First-principles data

When BaSeO3 (P21/m) is calculated with DFT-PBEsol, the mean atomic volume is 17.2 Å^3/atom.
When a (0 0 1) slab of Ba3 Os4 P6 Re2 (I4/mmm) is calculated with DFT (r2SCAN), the surface energy σ is 0.74 J m⁻².
When Be2 F6 Mo1 (Amm2) is calculated with r2SCAN+U, the enthalpy of formation is -3.04 eV per atom.
We ran the RPA on the volume (on PBEsol's orbitals) on Be1 Na2 O4 Si1 (I4̄) and found that its V_RPA is 10.59 Å^3/atom. In experiments on Be1 Na2 O4 Si1 (Pca21), the volume is 10.51 Å³/atom (diffraction).
When F3 Mo1 Na3 O3 (R3) is calculated with r2SCAN+rVV10, the mean atomic volume is 12.9 Å^3/atom. Experiment gives it a volume of 13.31 Å³/atom (diffraction).
We ran AM05 on MgCd (Pmma) and found that its mean atomic volume is 20.7 Å^3/atom. In the lab, MgCd (Pmma) shows a volume of 21.31 Å³/atom (diffraction).
We ran DFT (r2SCAN) on Cu2 P2 S1 Se1 (P2₁) and found that its high-frequency relative permittivity is 13.73, its frequency of the lowest Γ-point optical mode is 63 1/cm, its highest zone-centre phonon wavenumber with the longitudinal-optical (LO) correction is 467 1/cm and its Pekar factor 1/ε∞ − 1/ε_0 is 0.0072.
We ran DFT (r2SCAN) on Co1 Fe1 P4 (P2/m) and found that its calculated Eg is 0.00 eV.